Computed values

According to HSE06 hybrid DFT, Hf2PdO (Cmcm) has an electronic density of states near the Fermi level (within about 0.2 eV) of 0.232 states/eV per atom.
According to r2SCAN+rVV10, amorphous germanium-arsenic-tellurium-sulfur (21 at.% Ge, 49 at.% As, 20 at.% Te and 10 at.% S) (remark: a learned potential made the glass; this method failed its lab check; its conductivities tend to be low) has a κAF at 600 K of 0.161 W m⁻¹ K⁻¹.
At the r2SCAN+rVV10 level, orthorhombic BaPtGa3 (#63) shows a rigidity modulus of 40 GPa and a Young's modulus of 102 GPa.
According to HSE06 hybrid DFT, monoclinic CuAuTe2 (#12) has a calculated band gap with SOC of 0.00 eV.
According to r2SCAN meta-GGA, triclinic Na2HgSnSeS3 (#1) has an average ε∞ of 4.790 and a n∞ (orientational average) of 2.189.
According to r2SCAN+rVV10, tetragonal CsGaTe2 (#140) has a volume of 36.5 Å³ per atom. Experimentally, CsGaTe2 (C2/c) has a volume of 38.40 Å³/atom (diffraction).
At the r2SCAN meta-GGA level, hexagonal TiAuIn (#194) shows a free-carrier plasma energy without interband screening of 3.24 eV, an energy of the lowest-lying plasmon of 12.43 eV, a fraction of incident sunlight absorbed by an opaque specimen of 47 %, a VLT (10 nm film) of 29 %, a spectral width of the hyperbolic regime of 0.00 eV and a mean imaginary dielectric constant ε₂ due to interband transitions at wavelengths of 800 to 2500 nm of 36.
At the BEEF-vdW level, TlAsTe2 (R3m) (remark: doubtful: it includes the strain energy of another functional's geometry) shows a formation energy from the elements of -0.10 eV/atom.
At the r2SCAN+rVV10 level, orthorhombic NH4F·NH3 (#29) shows a centroid of the N-projected phonon DOS of 544 cm⁻¹, a centroid of the H-projected phonon DOS of 1715 cm⁻¹ and a centroid of the F-projected phonon DOS of 197 cm⁻¹.
At the r2SCAN+rVV10 level, orthorhombic BaCaZnP2 (#36) shows a Ba a-axis RMS displacement at 298 K of 0.095 Å, a r.m.s. amplitude of vibration of barium parallel to the b axis at 298 K of 0.094 Å, a root mean square atomic displacement (Ba, ∥ c, 298 K) of 0.122 Å, a Ca a-axis RMS displacement at 298 K of 0.090 Å, a r.m.s. amplitude of vibration of calcium parallel to the b axis at 298 K of 0.103 Å and a root mean square atomic displacement (Ca, ∥ c, 298 K) of 0.086 Å.
At the r2SCAN+rVV10 level, a-Zr26.1La11.2O50.2N12.5 (remark: a learned potential made the glass) shows an electronic contribution to the dielectric constant of 5.18 and an εs of 27.8.
At the r2SCAN meta-GGA level, CuAu-ordered Ga0.5Al0.5N shows an average electron effective mass of 0.27 mₑ.